Simulation summary

According to DFT (r2SCAN), ordered Ga0.5Al0.5Sb (P-4m2) has a ΔEf of -0.25 eV per atom.
According to DFT-PBEsol, Ca2Y3N4 (R-3m) has a ΔEf of -1.50 eV per atom.
At the DFT-PBEsol level, MnRe5Cd2Ge4 (Cmmm) (remark: not the ground state) shows a ΔEf of 0.34 eV per atom.
At the DFT (r2SCAN) level, HfTiAgAu (P4mm) shows a ΔEf of -0.31 eV per atom.
According to hybrid DFT (HSE06), ordered BeGe0.5Si0.5P2 (I-4) has a ΔEf of -0.40 eV per atom.
At the r²SCAN+U level, Na3CeBr6 (R3) shows a ΔEf of -1.97 eV per atom.
At the DFT (r2SCAN) level, NiAuZn6 (C2/m) shows a ΔEf of -0.10 eV per atom.
According to DFT-PBEsol, ordered W0.4Mo0.6N (P-6m2) has a ΔEf of -0.42 eV per atom.
According to AM05, PtTe (R-3m) has a ΔEf of -0.33 eV per atom.
According to r²SCAN+rVV10, SrEu2AsCl3 (P4/mmm) has a ΔEf of -2.34 eV per atom.
According to SCAN, MoNi6In (P4/mmm) (remark: doubtful: it includes the strain energy of another functional's geometry) has a ΔEf of -0.03 eV per atom.
At the DFT (r2SCAN) level, Sr2BN2Br (R-3m) shows a ΔEf of -1.61 eV per atom.
At the DFT (r2SCAN) level, Cr3CoB3 (Cmcm) shows a ΔEf of -0.31 eV per atom.
At the DFT (r2SCAN) level, Ba2LaIr3O12 (R-3m) shows a ΔEf of -1.76 eV per atom.
According to r²SCAN+D4, Au2(SeO3)2(SeO4) (Cmc21) has a ΔEf of -0.52 eV per atom.
At the r²SCAN+rVV10 level, K2MnPu2Se6 (C2/m) shows a ΔEf of -1.46 eV per atom.
At the r²SCAN+D3(BJ) level, K2AuLiS2 (C2/m) shows a ΔEf of -1.10 eV per atom.
At the PET-OMat-S (machine-learned potential) level, ScAu4In (Cmmm) shows a ΔEf of -0.51 eV per atom.
At the DFT (r2SCAN) level, Sr2ZnSbO6 (R-3) shows a ΔEf of -2.17 eV per atom.
At the DFT (r2SCAN) level, ScCu4Al (F-43m) shows a ΔEf of -0.31 eV per atom.
According to r²SCANh, FeGa3 (P42/mnm) has a ΔEf of 0.00 eV per atom. In experiments on FeGa3 (P42/mnm), the formation enthalpy is -99.2 kJ/mol (powder, 298 K, direct synthesis calorimetry).
According to DFT (r2SCAN), CdAc2O4 (I4/mmm) has a ΔEf of -2.77 eV per atom.
According to TPSS, CsRbK2ZnAs2 (R3m) (remark: doubtful: it includes the strain energy of another functional's geometry) has a ΔEf of -0.45 eV per atom.
According to rev-vdW-DF2, SrAg2SiS3Se (P1) (remark: doubtful: it includes the strain energy of another functional's geometry) has a ΔEf of -0.91 eV per atom.
At the hybrid DFT (HSE06) level, Sr2CaTeO6 (P21/c) shows a ΔEf of -2.43 eV per atom.
At the r²SCAN+U level, Ac2NiRhO6 (P21/c) shows a ΔEf of -2.50 eV per atom.
At the r²SCAN+rVV10 level, S5I2O18 (C2/c) shows a ΔEf of -1.04 eV per atom.
At the DFT (r2SCAN) level, Rb2Pd3S4 (Fmmm) shows a ΔEf of -0.86 eV per atom.
According to DFT (r2SCAN), ordered Ga0.5Al0.5Te (P-6m2) has a ΔEf of -0.46 eV per atom.
At the r²SCAN+rVV10 level, Na2ZrSnTe4 (P2/c) shows a ΔEf of -0.92 eV per atom.
At the DFT (r2SCAN) level, Pd7InBi2 (I4/mmm) shows a ΔEf of -0.32 eV per atom.
At the hybrid DFT (HSE06) level, fangite (Tl3AsS4) shows a ΔEf of -0.35 eV per atom.